First-principles data

| Formula | Space group | Theory | Result | experimental value |
|---|---|---|---|---|
| trigonal InRh2Te3 | P-3m1 | r²SCAN | states at the Fermi level 0.64 per eV per atom | - |
| monoclinic MnPZr | P2_1/m | r²SCAN | magnetic moment 0.25 μB/atom | MnPZr (Pnma): net moment 0.633 μB/atom (at 50 K, by magnetometry, on a single crystal) |